DFT results

| crystal | symmetry | case | theory | remark | result | observed |
|---|---|---|---|---|---|---|
| IrB | Pnma | - | r2SCAN | - | mean atomic volume 11 A^3/atom | - |
| tetragonal germanium dioxide (100) on top of cubic zinc diselenide (100) | - | - | r²SCAN+rVV10 with HSE06 band edges | - | valence band discontinuity ΔEv (positive if higher in GeO₂) -3.11 eV; conduction band discontinuity ΔEc (positive if higher in GeO₂) -1.02 eV | - |
| Rb2CsKAg4S4 | C2/m | - | PBEsol | - | lowest optical phonon frequency at Γ (imaginary shown as negative) 45.37 cm^-1 | - |
| calcium titanate | Amm2, orthorhombic | - | DD-r²SCANH | - | calculated electronic band gap 4.2 eV | CaTiO3 (Pnma): band gap 3.5 eV (approximate value) |
| hexagonal La2O3 | P-3m1 | Sr on La's site next to a vacancy of La | r2SCAN | Sr_La–v_La(+1) can rearrange into a lower defect; the host may rearrange around Sr_La–v_La(+1); a lower state of Sr_La–v_La(+1) may be missing; the host may rearrange around Sr_La–v_La(0) | (1+/0) charge transition level above the VBM 0.33 eV | - |
| tetragonal lanthanum oxytelluride (101) on a monoclinic Ba₃As₁₄ (010) substrate | - | - | r²SCAN+rVV10 | - | work of separation W_sep 0.509 J/m²; d_min (film–substrate) 2.44 Å; interface dipole -1.84 eV | - |
| AgCuOS | P2₁/m, monoclinic | - | r2SCAN | - | 4d-projected electron count per Ag site in the occupied bands 9.7; normalized first moment of the occupied Ag 4d projected density of states about EF -3.70 eV; 3d-projected electron count per Cu site in the occupied bands 9.2; normalized first moment of the occupied Cu 3d projected density of states about EF -2.86 eV; 2p-projected electron count per O site in the occupied bands 5.1; normalized first moment of the occupied O 2p projected density of states about EF -4.17 eV | - |
| silica | I4₁/amd, tetragonal | - | PET-OMAD-S (machine-learned potential) | - | single-crystal elastic constant C44 160.3 GPa; Poisson's ratio (Voigt–Reuss–Hill average) 0.224; longitudinal wave speed cL in a polycrystal 10.66 km/s; speed of sound (shear waves, polycrystal) 6.360 km/s; Debye temperature from elastic wave velocities 1022 K | SiO2 (P3121): transverse speed of sound 4.09 km/s (295 K, Voigt-Reuss-Hill average of measured elastic constants); SiO2 (amorphous): Poisson's ratio 0.17; SiO2 (α, P3121): Debye temperature 572 K (calorimetric, from low-temperature specific heat); SiO2 (α-quartz, P3121): longitudinal speed of sound 6.05 km/s (298 K) |
| 2H-PbI2 | P-3m1 | - | r²SCAN + SOC | - | σ/τ at zero doping and T = 900 K 0.00013 ×10¹⁸ per Ω m s | - |
| FrAsH | C2/m, monoclinic | - | r²SCAN+rVV10 | - | H-site Vzz 1.36 ×10²¹ V/m²; ηQ(H) 0.12; absolute value of the nuclear quadrupole coupling constant of hydrogen 0.094 MHz; highest ν_NQR(H) 0.073 MHz | - |
| CaHfTi₂O₇ | P1̄, triclinic | missing Ti atom, 2i position, fractional coordinates 0.08, 0.48, 0.25 | HSE06 | - | (4+/3+) charge transition level above the VBM 0.67 eV; (4+/3+) charge transition level below the CBM 3.97 eV; (1-/4-) charge transition level above the VBM 1.87 eV; (1-/4-) charge transition level below the CBM 2.77 eV | - |
| monoclinic silver orthovanadate | - | - | r²SCAN + SOC | The undoped crystal's own electrons and holes change the coefficient by 10 μV/K or more up to 10¹⁸ per cm³ at 900 K, and the second set's often at heavier doping and lower temperature too. Those values hang on the gap, and on giving electrons and holes the same relaxation time. r2SCAN usually makes a gap too narrow. HSE06 gives these bands a gap of 2.03 eV | Seebeck coefficient S (undoped, DOS scattering, 600 K) -333 μV K⁻¹; Seebeck coefficient S (undoped, DOS scattering, 900 K) -357 μV K⁻¹ | - |
| ordered In₁.₅Al₀.₅F₃ | Fmmm, orthorhombic | - | HSE06 + SOC | - | intrinsic Seebeck coefficient along the a axis at 900 K -368 μV K⁻¹; intrinsic b-axis thermopower at 900 K 430 μV K⁻¹; undoped c-axis Seebeck coefficient at 900 K -851 μV K⁻¹ | - |
| hafnium pyrophosphate | Pa3̄, cubic | free carriers (electrons) | r²SCAN + SOC | - | 600 K Seebeck coefficient when doped to 1e+18 carriers per cubic centimeter -681 μV K⁻¹; 600 K Seebeck coefficient when doped to 1e+19 carriers per cubic centimeter -483 μV K⁻¹; 600 K Seebeck coefficient when doped to 1e+20 carriers per cubic centimeter -288 μV K⁻¹; 600 K Seebeck coefficient when doped to 1e+21 carriers per cubic centimeter -109 μV K⁻¹ | - |
| Ba6SrZr(BO3)6 | R-3 | B vacancy | r²SCAN with HSE06 band edges | further charges may be stable | (2+/1+) charge transition level above the VBM 0.63 eV; (2+/1+) charge transition level below the CBM 5.24 eV; (1+/0) charge transition level above the VBM 1.45 eV; (1+/0) charge transition level below the CBM 4.43 eV; (0/1-) charge transition level above the VBM 2.32 eV; (0/1-) charge transition level below the CBM 3.55 eV | - |
| SrCrC | P4/nmm, tetragonal | - | r²SCAN+rVV10 | - | intensity reflection coefficient at 450 nm 27 %; intensity reflection coefficient at 550 nm 30 %; intensity reflection coefficient at 633 nm 40 %; intensity reflection coefficient at 650 nm 41 % | - |
| Ag₂MgGaF₇ weberite | - | - | r2SCAN | - | K0 83 GPa | - |
| TlBe₂(BO₃)F₂ | R32, rhombohedral | - | r2SCAN | - | in-plane (ab) hole effective mass 3.9 mₑ | - |
| MgNi3Si6 | R-3m | - | r2SCAN | - | mean atomic volume 14 A^3/atom | - |
| MgLiVO₄ | Cmcm, orthorhombic | 5 GPa | LDA | - | mean electronic dielectric constant ε∞ 3.683; directionally averaged long-wavelength refractive index 1.919 | - |
| CrNi₉In₂ | P4/mmm, tetragonal | - | r2SCAN | - | density of states at the Fermi energy 0.88 per eV per atom | - |
| CaY3Ir8 | R3m | - | r2SCAN | - | shear modulus 83.2 GPa; Young's modulus (Y) 220 GPa; Poisson's ratio 0.32; crystal density 14.3 g cm⁻³; bulk modulus of elasticity 205 GPa; universal anisotropic index 0.18 | - |
| RbNa3Ag2As2 | Pm | - | r²SCAN+rVV10 | - | energy spacing of the two uppermost valence bands 0.14 eV | - |
| InGaAl₂N₃As | Pm, monoclinic | - | PET-MAD-S 1.6 (machine-learned potential) | - | highest phonon frequency at q = 0 for the cell used in the calculation 605.7 cm^-1; mixing energy relative to Ga₂Al₂N₃As and In₂Al₂N₃As in the Pm structure 47.43 meV atom⁻¹ | - |